Simulation summary

We ran DFT (r2SCAN) on Au₂Al₂S₃Se (C2, no. 5) and found that its average Au-site bond length (4 nearest neighbors) is 2.669 Å.
We ran r2SCAN0 on potassium cyanide (KCN) (Pmmn, no. 59) and found that its cell length a is 4.200 Å, its cell parameter along the b axis is 6.082 Å and its cell parameter along the c axis is 5.276 Å. In the lab, it shows a = 4.2 Å (neutron diffraction, on the paper's own axes).
We ran r2SCAN+rVV10 with HSE06 band edges on Pnnm NiSb2(010) on R-3 TiNb3O6(10-11) (remark: this method failed a lab check: a barrier's change between two metals on one substrate) and found that its n-type barrier height is 0.72 eV and its p-type barrier height is 0.63 eV.
When Nb2ZnIn (I4/mmm) is calculated with DFT (r2SCAN), the resistivity–mean free path product along the worst axis is 23.0 ×10⁻¹⁶ Ω m².